Formula, Symmetry, System, experimental value, Theory, Result
Ni₂CaAs₂, "P4/nmm, #129", -1.5% biaxial strain in the (001) plane, "Ni2CaAs2 (I4/mmm): Sommerfeld coefficient = 9.3 mJ/(mol K²) (from 2 to 10 K, from the heat capacity, on a single crystal)", PBEsol+DMFT, electronic heat capacity coefficient γ 8.545 mJ/(mol K²)
Sc5TiZn4, P4/mmm, -, -, r2SCAN, energy above hull 32 meV/atom; cohesive energy 3.37 eV/atom; states at Fermi level 0.69 per eV per atom; unenhanced Sommerfeld coefficient 16.3 mJ/(mol K²); density 4.65 g/cm³
Au₃Ag₇, "C2/m, #12", -, -, r2SCAN, energy above hull 0.0 meV/atom; cohesive energy 3.10 eV/atom; states at Fermi level 0.24 per eV per atom; unenhanced Sommerfeld coefficient 5.6 mJ/(mol K²); density 12.9 g/cm³; formation energy with spin-orbit coupling -0.062 eV/atom
AgLaSi₂, "P2₁/m, #11", -, -, r2SCAN, energy above hull 77 meV/atom; cohesive energy 4.54 eV/atom; states at Fermi level 0.33 per eV per atom; unenhanced Sommerfeld coefficient 3.08 mJ/(mol K²); density 6.02 g/cm³
ZnRb₂Cs₂As₂, "R3̄m, #166", -, -, r²SCAN+rVV10, isochoric heat capacity (50 K) 117.6 J/(mol K); isochoric heat capacity (100 K) 151.2 J/(mol K); isochoric heat capacity (200 K) 166.6 J/(mol K); isochoric heat capacity (298 K) 170.8 J/(mol K); isochoric heat capacity (600 K) 173.6 J/(mol K); isochoric heat capacity (1000 K) 174.3 J/(mol K)
Sn₂BaTe₄, "I422, #97", -, -, r²SCAN+rVV10, energy above hull 98 meV/atom; cohesive energy 3.44 eV/atom; states at Fermi level 0.29 per eV per atom; unenhanced Sommerfeld coefficient 4.76 mJ/(mol K²); density 5.57 g/cm³; formation energy with spin-orbit coupling -0.691 eV/atom
Cs₂SeBr₄Cl₂, "I4/mmm, #139", -, -, r²SCAN+rVV10, vibrational entropy (50 K) 89.1 J/(mol K); vibrational entropy (100 K) 195.3 J/(mol K); vibrational entropy (200 K) 333.0 J/(mol K); vibrational entropy (298 K) 418.5 J/(mol K); vibrational entropy (600 K) 573.3 J/(mol K); vibrational entropy (1000 K) 686.7 J/(mol K)
AlB2-type magnesium diboride, "P6/mmm, #191", -, Sommerfeld coefficient = 2.601 mJ/(mol K²) (specific heat), PBEsol with the coupling to phonons, Sommerfeld coefficient γ 2.59 mJ/(mol K²)
GaMoIr₂, "P4/mmm, #123", -, -, r2SCAN, energy above hull 5 meV/atom; cohesive energy 6.09 eV/atom; states at Fermi level 0.35 per eV per atom; unenhanced Sommerfeld coefficient 3.28 mJ/(mol K²); density 15.99 g/cm³; formation energy with spin-orbit coupling -0.393 eV/atom
RhV, "Pm3̄m, #221", on the lattice of VCo, -, PBEsol+DMFT, electronic heat capacity coefficient γ 18.866 mJ/(mol K²)
Al₂Co₃Hf, "P4/mmm, #123", -, -, r2SCAN, energy above hull 118 meV/atom; cohesive energy 5.05 eV/atom; states at Fermi level 0.29 per eV per atom; unenhanced Sommerfeld coefficient 4.14 mJ/(mol K²); density 8.72 g/cm³; formation energy with spin-orbit coupling -0.434 eV/atom
Pt₃Fe₂V₃, "Immm, #71", -, -, r2SCAN, energy above hull 77 meV/atom; cohesive energy 5.49 eV/atom; states at Fermi level 0.66 per eV per atom; unenhanced Sommerfeld coefficient 12.48 mJ/(mol K²); density 12.66 g/cm³; formation energy with spin-orbit coupling -0.433 eV/atom